Calculations on Pm2GaSbO7 (space group Imma) with r2SCAN shifted to the HSE06 gap yield a refractive index at long wavelengths of 1.98, an electronic permittivity of 3.93, a refractive index at 589 nm of 2.02, a birefringence at long wavelengths of 0.027, a birefringence at 589 nm of 0.029 and a Abbe number of 39. With HISS, we obtain for calcium nickel silicide (CaNi3Si2) (space group P6/mmm) a density of states within about 0.4 eV of the Fermi level of 0.406 states/eV per atom. With r²SCAN, we obtain for rutile-type O2Ta a density of 10.06 g/cm³, an energy above competing phases of 84 meV/atom, a cohesive energy of 7.35 eV/atom and a states at Fermi level of 0.37 per eV per atom. Experimentally, it has a density of 10 g/cm³ (tetragonal, 298 K). Calculations on intermetallic BaCa2LaAg4 (space group R-3m) with GGA-PBEsol yield a density of states within about 0.4 eV of the Fermi level of 0.692 states/eV per atom. Calculations on HfZrRu (space group I4mm) with r²SCAN yield a formation energy of -0.47 eV/atom. With r2SCAN+SOC, we obtain for the (001) facet of intermetallic Zr3Sn (space group Cmcm) (5.1 Å thick layer) a density of states within about 0.2 eV of the Fermi level of 1.157 states/eV per atom. With r2SCAN+D3(BJ), we obtain for a sheet of Hf3S2SeTe3 (space group Cm) (number of layers: 1) a cleavage energy of 0.31 J/m2. Calculations on Al4NbRh2Ru4Ti (space group C2/m) with HSE yield a density of states within about 0.4 eV of the Fermi level of 0.201 states/eV per atom, a shear modulus (Hill average) of 126.9 GPa, a Young's modulus (Hill average) of 322.6 GPa, a highest zone-centre vibration of the computed cell of 352.1 cm⁻¹, a Poisson's ratio (Hill average) of 0.271 and a longitudinal speed of sound in a polycrystal of 6.835 km/s. With HSE, we obtain for defect chalcopyrite Ga2Te4Zn a computed band gap of 1.88 eV. In experiments on it, the band gap is 1.35 eV (defect chalcopyrite, 298 K, structure uncertain). Calculations on ordered InSb0.125As0.875 (space group F-43m) with GW (G0W0@HSE06) yield a computed band gap of 0.30 eV. With r²SCAN, we obtain for Ti5NbSn3 (space group P63/mcm) a states at the Fermi level of 0.64 per eV per atom. Calculations on calcium molybdenum oxide (Ca3MoO6) (space group P21/c) with r²SCAN yield a density of 4.06 g/cm³, an energy above competing phases of 8 meV/atom and a cohesive energy of 5.83 eV/atom. With r2SCAN with hybrid band edges, we obtain for a film of a-Hf0.6Sm0.4O1.8 on GaN (remark: a learned potential made the glass; this method failed a lab check: barrier for electrons; 4f levels left out) an electron barrier of 1.666 eV. Calculations on intermetallic Co2HfAl (space group Fm-3m) with r²SCAN yield a magnetic moment of 0.00 μB/atom. In experiments on Co2HfAl (Fm-3m), the saturation moment per atom is 0.205 μB. With r²SCAN, we obtain for the (101) facet of intermetallic YbMn4Al8 (space group I4/mmm) (terminated by a half layer of Al over Al and Mn2Al2) a work function of 4.29 eV. With rMS-RPBEl, we obtain for Hg substituting for In in MgLa3Pt2AuIn2 (space group Amm2) (1 in 8) a density of states within about 0.4 eV of the Fermi level of 0.631 states/eV per atom.